Calculated properties

Calculations on normal spinel Mg$_{2}$SnO$_{4}$ (space group Fd$\bar{3}$m) (temperature: 300) with Boltzmann equation in r2SCAN yield a mean lattice thermal conductivity in r2SCAN at 300 K of 27.7 W/(m K), a lattice thermal conductivity in its worst direction at 300 K by the Boltzmann equation in r2SCAN of 27.66 W/(m K), a ratio of the best direction's lattice thermal conductivity to the worst's at 300 K by the Boltzmann equation in r2SCAN of 1.00, a mean width of the phonons, as a share of their frequency, at 300 K by the Boltzmann equation in r2SCAN of 1.16 % and a share of the lattice thermal conductivity that is tunnelling between modes at 300 K by the Boltzmann equation in r2SCAN of 4.03 %.

Calculations on rhombohedral LiReF$_{6}$ (space group R$\bar{3}$) with HSE06 yield a theoretical band gap of 1.90 eV.

With r2SCAN, we obtain for the (102) surface of NdBi2O4Cl (space group P4/mmm) (ending in O over O and Bi) (remark: 4f levels left out) a theoretical gap at face of 1.73 eV.

With r2SCAN, we obtain for cubic Ta$_{2}$NbRu (space group Fm$\bar{3}$m) a permittivity at 633 nm (ε1) of -6.0 and a permittivity at 633 nm (ε2) of 28.

With HSE06, we obtain for foordite (SnNb$_{2}$O$_{6}$) (under uniaxial strain of -3.6% in the [100] direction) a theoretical band gap of 2.47 eV. In experiments on unstrained SnNb2O6 (C2/c), the optical gap is 2.33 eV (roughly, with about 2.45 eV in most powders from a flux, at an unstated temperature, by diffuse reflectance).

Calculations on trigonal Ba$_{2}$SrSi$_{6}$O$_{12}$N$_{2}$ (space group P$\bar{3}$) with r2SCAN yield a static dielectric constant of 9.8.

With r2SCAN, we obtain for cubic Fr$_{2}$NaEuF$_{6}$ (space group Fm$\bar{3}$m) an electron density of states mass of 14 m_e, an effective density of conduction states at 300 K of 1.3e+21 per cm³, a distance to the next conduction band of its spin of 4.67 eV, a distance to the conduction bottom of the other spin of 3.75 eV, a hole density of states mass of 35 m_e and an effective density of valence states at 300 K of 5.1e+21 per cm³.

Calculations on the (100) facet of orthorhombic Sr$_{3}$MoN$_{4}$ (space group Pbca) with r2SCAN yield a surface energy of 0.76 J/m².

Calculations on monoclinic C$_{4}$H$_{12}$I$_{5}$N (space group C2/c) with r2SCAN+rVV10 yield an electrons per atom (filled shells, C 2p) of 3.1, a band centre from the valence band top (filled shells, C 2p) of -5.85 eV, an electrons per atom (filled shells, H 1s) of 0.6, a band centre from the valence band top (filled shells, H 1s) of -5.89 eV, an electrons per atom (filled shells, N 2p) of 2.3 and a band centre from the valence band top (filled shells, N 2p) of -6.83 eV.

Calculations on Sc5GaSn3 (space group P63/mcm) with r2SCAN yield an electrons per atom (filled shells, Sn 5s) of 1.4, a band centre from the Fermi level (filled shells, Sn 5s) of -7.60 eV, an electrons per atom (filled shells, Sn 5p) of 3.2 and a band centre from the Fermi level (filled shells, Sn 5p) of -2.37 eV.

Calculations on cubic Ti$_{3}$TaN (space group Pm$\bar{3}$m) with PBEsol yield a Poisson's ratio (Hill average) of 0.286, a longitudinal speed of sound in a polycrystal of 6.324 km/s, a transverse speed of sound in a polycrystal of 3.460 km/s and an elastic Debye temperature of 475.8 K.

With r2SCAN, we obtain for monoclinic WRu$_{2}$Pt$_{4}$ (space group C2/m) a plasma frequency of 4.80 eV, a rms Fermi velocity of 3.68 ×10⁵ m/s, a resistivity times mean free path of 8.70 ×10⁻¹⁶ Ω m², a lowest plasma frequency of 4.39 eV, a highest plasma frequency of 5.18 eV and a resistivity times mean free path along best axis of 7.50 ×10⁻¹⁶ Ω m².

With BEEF-vdW, we obtain for In2GaAl3P6 (space group C222) (remark: doubtful: it includes the strain energy of another functional's geometry) a formation energy of -0.45 eV per atom.

Calculations on CB electrons in triclinic LiIn(IO$_{3}$)$_{4}$ (space group P$\bar{1}$) with HSE06+SOC yield a Seebeck coefficient at 600 K (doping 1e+18 per cm³) of -658 μV/K, a Seebeck coefficient at 600 K (doping 1e+19 per cm³) of -460 μV/K, a Seebeck coefficient at 600 K (doping 1e+20 per cm³) of -265 μV/K and a Seebeck coefficient at 600 K (doping 1e+21 per cm³) of -95 μV/K.

With r2SCAN+rVV10 with HSE06 band edges, we obtain for Fm-3m MgO(100) on Fd-3m MgRh2O4(100) a valence offset (film less substrate) of -0.541 eV and a conduction offset (film less substrate) of 3.03 eV.

With the study of doping limits (r2SCAN, against HSE06's band edges), we obtain for AgZn2AlTe4 (space group I-42m) a n-type doping limit below the conduction-band bottom of 0.78 eV and a p-type doping limit above the valence-band top of 0.24 eV.